Simulation summary

HSE06+D3 gives α-hafnium nitride bromide a calculated bandgap energy of 3.26 eV.

HSE06 with spin-orbit coupling gives Au2Pb in Fd-3m a HSE06 band gap including spin–orbit coupling of 0.00 eV and a signed inversion gap at the HSE06 level (positive if normal, negative if inverted) of -2.26 eV.

PBEsol+D3(BJ) gives AuIn2 in Fm-3m (-1% biaxial strain in the (001) plane) an atomic volume of 22.1 A^3/atom. When unstrained AuIn2 (Fm-3m) is measured, the volume is 22.91 Å³/atom (diffraction).

r2SCAN+rVV10 gives MgNiS2 in R-3m a magnetic moment per atom of 0.00 Bohr magnetons per atom.